We ran DFT (r2SCAN) on Y2(SeO3)3 in P-1, #2 and found that its energy spacing of the two uppermost valence bands is 0.05 eV.
When intermetallic Sr2Ca6Ir in Fm-3m, #225 is calculated with PBEsol with spin–orbit coupling, the room-temperature resistivity is 28 μΩ cm.
When the palladium rhodium telluride PdRh5Te8 in F-43m, #216 is calculated with DFT (r2SCAN), the mean Bader charge on palladium atoms is -0.23 e, the mean Bader charge on rhodium atoms is -0.21 e and the mean Bader charge on tellurium atoms is 0.16 e.
When ScPd5As in P4/mmm is calculated with phonons alone in r2SCAN, at 300 K, the electron mean free path λ at 300 K (r2SCAN) is 23.7 nm.
We ran DFT (PBEsol) on the magnesium zinc selenide MgZn2Se3 in P-4m2, #115 and found that its calculated minimum direct energy gap is 1.539 eV.
When Sm2SeCl4 in C2/c, #15 is calculated with r2SCAN+rVV10, the shortest Sm–Cl bond length is 2.75 Å and the shortest Sm–Se bond length is 2.88 Å.
We ran r2SCAN with spin–orbit coupling on the silver zinc tin sulfide Ag2ZnSnS4 in I-4, #82 (remark: The undoped crystal's own electrons and holes change the coefficient by 10 μV/K or more up to 10¹⁸ per cm³ at 900 K, and the second set's often at heavier doping and lower temperature too. Those values hang on the gap, and on giving electrons and holes the same relaxation time. r2SCAN usually makes a gap too narrow. HSE06 gives these bands a gap of 1.63 eV) and found that its S_undoped(600 K) is -568 uV/K and its S_undoped(900 K) is -392 uV/K.
When the silver tantalum fluoride AgTa2F12 in P-1, #2 is calculated with r2SCAN+rVV10, the magnetic moment is 0.1 μB per atom.
We ran r2SCAN+U on the rubidium scandium plutonium chloride RbScPuCl6 in P-31c, #163 and found that its formation energy relative to the convex hull is 24 meV/atom and its crystallographic density Dx is 3.24 g/cm³.
We ran r2SCAN+rVV10 on C12H8B2Br2O2 in P21/c, #14 and found that its bulk modulus K is 14 GPa.
We ran PET-OMat, harmonic, on a structure that the potential relaxed and DFT didn't on RhOSe in Iba2, #45 and found that its lowest Γ-point optical phonon frequency from a machine-learned potential (negative if imaginary) is -10 1/cm, its ML-potential frequency of the top Gamma-point phonon excluding the LO shift is 761 1/cm, its lowest vibrational wavenumber among modes that double the unit cell (machine-learned force field, negative when imaginary) is -10 1/cm, its largest imaginary phonon frequency from a machine-learning potential (given as negative, 0 if none) is -10 1/cm and its MLIP maximum phonon frequency is 761 1/cm.
When zinc-blende SiC is calculated with DFT (PBEsol), the mean atomic volume is 10 A^3/atom. Experimentally, it has a volume of 10.35 Å³/atom (diffraction).